tetragonal Y₄Rh₂CuGa in P4/mmm was studied in r2SCAN, where its volume-normalized absorption cross section of a small nanosphere in water (400–700 nm) equals 22 μm²/μm³ and its volume-normalized absorption cross section of a small nanosphere in water (700–1350 nm) equals 8.9 μm²/μm³.

hexagonal KLiS in P6₃/mmc was studied in r2SCAN, where its lattice thermal conductivity κ_a at 300 K from r2SCAN BTE calculations equals 4.41 W m⁻¹ K⁻¹, its b-axis κ_l at T = 300 K obtained by solving the BTE with the r²SCAN functional equals 4.41 W m⁻¹ K⁻¹, its lattice thermal conductivity κ_L in the c direction at 300 K from the phonon BTE with the r2SCAN functional equals 2.75 W m⁻¹ K⁻¹, its mean free path above which phonons carry half of the heat at 300 K (Boltzmann transport, r²SCAN) equals 11.2 nm, its Tr(κ_L)/3 of the isotopically pure material at 300 K (BTE, r2SCAN functional) equals 3.95 W m⁻¹ K⁻¹ and its fractional four-phonon contribution to the inverse lifetime of heat-carrying phonons at 300 K from Boltzmann transport theory at the r2SCAN level equals 21.1 %.

HfAu5Zn4 in P4/mmm (-2% biaxial strain in the (001) plane) was studied in r2SCAN, where its average volume per atom equals 16 Å³ per atom.

A chromium substitutional on titanium (CrTi) in non-crystalline TiO₂ (mean over sites) was studied in r2SCAN (remark: the same calculation in HSE06 failed its lab check; a learned potential made the glass), where its E(2+/+) - E_VBM equals 0.95 eV, its E(+/0) - E_VBM equals 1.31 eV, its E(0/-) - E_VBM equals 1.64 eV, its E(-/2-) - E_VBM equals 2.91 eV, its E(2+/0) - E_VBM equals 1.13 eV and its E(+/-) - E_VBM equals 1.48 eV.

Experiment gives ZnTe (F-43m) a volume of 28.22 Å³/atom (diffraction). tetragonal zinc telluride in I4/m was studied in PBEsol, where its average volume per atom equals 33 Å³ per atom.

Within r2SCAN+rVV10, orthorhombic K₂AsP₂ in Fmmm is found to have an average volume per atom of 29 Å³ per atom.

orthorhombic Zr₃Rh₂PdZn₂Al in Amm2 was studied in r2SCAN, where its 4d-projected local density of states at the Fermi level per eV per zirconium atom equals 1.06, its 4d-projected local density of states at the Fermi level per eV per rhodium atom equals 0.42, its 4d-projected local density of states at the Fermi level per eV per palladium atom equals 0.18, its 3d-projected local density of states at the Fermi level per eV per zinc atom equals 0.012 and its 3p-projected local density of states at the Fermi level per eV per aluminum atom equals 0.74.

A hydrogen interstitial defect (Hᵢ) in monoclinic Be₂Ge₂As₃P in C2 (in the growth that favours it most) was studied in r2SCAN with HSE06 band edges, where its defect formation energy ΔH_D,q (q = +1, E_F = E_V) equals 1.33 eV and its defect formation energy ΔH_D,q (q = -1, E_F = E_V) equals 3.19 eV.

Within PBEsol+DMFT, orthorhombic BaTiMnP₂O in Pmmm (on the lattice of BaTiMnAs2O) is found to have a maximum long-time d-shell magnetic moment in the paramagnetic phase of 3.743 Bohr magnetons and a maximum equal-time d-shell moment of 3.892 Bohr magnetons.

hexagonal NaLa₂(CO₃)₃F in P6̄m2 (at 300 K) was studied in r2SCAN, where its size of cubic forces relative to harmonic forces in per cent for classical thermal motion equals 13.

Within r2SCAN, tetragonal K₂FeGeTe₄ in I4̄2m (-1% uniaxial strain along [001]) is found to have a maximum atom-resolved spin moment of 3.503 Bohr magnetons, a strain-induced change in total energy of 0.586 meV/atom and an axial stress under uniaxial loading (tensile positive) of -0.572 GPa.

Within r2SCAN+U, orthorhombic sodium ferrite in Pna2₁ (at 300 K) is found to have a lattice contribution to the thermal conductivity of 8.1 W m⁻¹ K⁻¹, a κ_L (isotopically pure) of 8.1 W m⁻¹ K⁻¹, a κ_L at 100 nm grain size of 5.4 W m⁻¹ K⁻¹, a lattice thermal diffusivity of 3.3 mm²/s, an isochoric heat capacity Cv of 2.43 MJ/(m³ K) and a heat-capacity-weighted anharmonic linewidth (% of frequency) of 1.8.

Within r2SCAN with spin–orbit coupling, electron carriers in orthorhombic ZnBe₂S₃ in Fdd2 is found to have a maximum power factor per unit relaxation time (PF/τ) for Seebeck magnitudes ≥ 100 μV/K at 300 K of 7.0 ×10¹⁰ W/(m K² s).

tetragonal Ca₂Ru₅Ga₉ in I4/mmm was studied in r2SCAN, where its interband imaginary permittivity ε″ at 0.5 eV equals 29, its interband imaginary permittivity ε″ at 0.75 eV equals 26, its interband imaginary permittivity ε″ at 1 eV equals 25, its interband imaginary permittivity ε″ at 1.25 eV equals 21, its interband imaginary permittivity ε″ at 1.5 eV equals 20 and its interband imaginary permittivity ε″ at 2 eV equals 22.

Holes in Ba2CuO2Br in R-3m was studied in r2SCAN with spin–orbit coupling (remark: The holes are so heavy that they may hop rather than move in bands, which the calculation assumes), where its maximum PF/τ at 300 K equals 11 ×10¹⁰ W/(m K² s), its maximum PF/τ at 600 K equals 13 ×10¹⁰ W/(m K² s) and its maximum PF/τ at 900 K equals 12 ×10¹⁰ W/(m K² s).

Within HSE06 with spin–orbit coupling, holes in BaSrCu2Se2F2 in P4mm is found to have a 300 K Seebeck coefficient when doped to 1e+18 carriers per cubic centimeter of 536 μV/K, a 300 K Seebeck coefficient when doped to 1e+19 carriers per cubic centimeter of 340 μV/K, a 300 K Seebeck coefficient when doped to 1e+20 carriers per cubic centimeter of 157 μV/K and a 300 K Seebeck coefficient when doped to 1e+21 carriers per cubic centimeter of 60 μV/K.

Within r2SCAN+rVV10, SrReN3 in P21/c is found to have an average volume per atom of 16 Å³ per atom.

SiAs5 in P2/m (gap: HSE06, wavelength: 589, thickness: 500) was studied in r2SCAN, where its computed E_P at the smallest direct gap equals 0.58 eV.

Cs2HfCl4Br2 in C2/m was studied in r2SCAN (remark: doubtful), where its orientationally averaged effective hole mass (harmonic average) equals 2.892 mₑ.

rhombohedral MgAgCl₃ in R3̄ (+4.5% biaxial strain in the (0001) plane) was studied in LDA, where its strain-induced change in total energy equals 11.04 meV/atom and its ⟨σ_∥⟩ (tension positive) equals 2.937 GPa.

Cd3ZnO4 in P-43m (+0.5% biaxial strain in the (110) plane) was studied in MACE-MPA-0+D3(BJ) (machine-learned potential) (remark: without LO-TO splitting), where its highest optical phonon frequency at Γ equals 487 cm⁻¹.

A (103) slab of tetragonal LaTi₂Ir₂ in I4/mmm (Ti termination above Ir) was studied in r2SCAN, where its half the trace of the surface stress tensor (tensile positive) equals 2.3 N/m.

AlPS4 in I-4 was studied in r2SCAN, where its electron effective mass m* equals 0.88 mₑ.

Within r2SCAN, tetragonal Cu₃Ag in P4/nmm is found to have an unscreened free-electron (Drude) plasma energy of 8.77 eV, a lowest principal unscreened plasma frequency of 8.35 eV, a negative of the ratio of the real to the imaginary part of the permittivity at 633 nm of 1.8, a solar absorptance of an opaque sample of 18 %, a visible light transmittance of a 10 nm film of 41 % and a width of the photon-energy range with hyperbolic dispersion of 0.00 eV.

tetragonal Y₅IrSe₄ in I4/mmm was studied in r2SCAN, where its average volume per atom equals 24 Å³ per atom.

tetragonal Cd₄ZnO₅ in I4 was studied in HSE06, where its electronic dielectric constant equals 5.08, its n equals 2.25, its linear birefringence equals 0.006, its reflectivity below the band gap equals 0.148 and its electronic polarisability equals 17.1 Å³ per formula unit.

Within r2SCAN+rVV10 shifted to the HSE06 gap, CuScSnTe3 in Cmcm is found to have a computed optical absorption onset relative to E_g of 0.86 eV, a direct absorption edge (α = 10 μm⁻¹) of 1.80 eV, a 589 nm absorption coefficient due to k-conserving transitions of 36 per μm and a theoretical maximum power conversion efficiency of a 0.5 μm thick solar cell from direct absorption of 9.4 %.

monoclinic CuAu₃GaAl in P2₁/m was studied in r2SCAN, where its copper electric field gradient (V_zz) equals -1.03 ×10²¹ V/m², its Cu quadrupolar asymmetry parameter η_Q equals 0.72, its Cu quadrupolar coupling constant C_Q (absolute value) equals 5.48 MHz, its highest zero-field quadrupole resonance frequency of the Cu nuclei equals 2.97 MHz, its gallium electric field gradient (V_zz) equals -3.19 ×10²¹ V/m² and its Ga quadrupolar asymmetry parameter η_Q equals 0.17.

Electron carriers in orthorhombic AgZnPS₄ in Pna2₁ was studied in HSE06 with spin–orbit coupling, where its 900 K Seebeck coefficient when doped to 1e+18 carriers per cubic centimeter equals -726 μV/K, its 900 K Seebeck coefficient when doped to 1e+19 carriers per cubic centimeter equals -528 μV/K, its 900 K Seebeck coefficient when doped to 1e+20 carriers per cubic centimeter equals -331 μV/K and its 900 K Seebeck coefficient when doped to 1e+21 carriers per cubic centimeter equals -144 μV/K.

Within r2SCAN, interstitial N next to interstitial N in monoclinic HfO2 in P21/c is found to have an E(4+/2+) - E_VBM of 0.16 eV, an E(2+/0) - E_VBM of 0.97 eV, an E(0/-) - E_VBM of 2.59 eV and an E(-/2-) - E_VBM of 2.65 eV.

Within r2SCAN+rVV10, monoclinic cesium tetrachloroaurate in C2/c is found to have an electron effective mass m* of 2.50 mₑ.

Within r2SCAN, tetragonal AGSe in P4̄m2 is found to have a relative energy E_rel (reference: I4̄2d structure) of 35.01 meV/atom.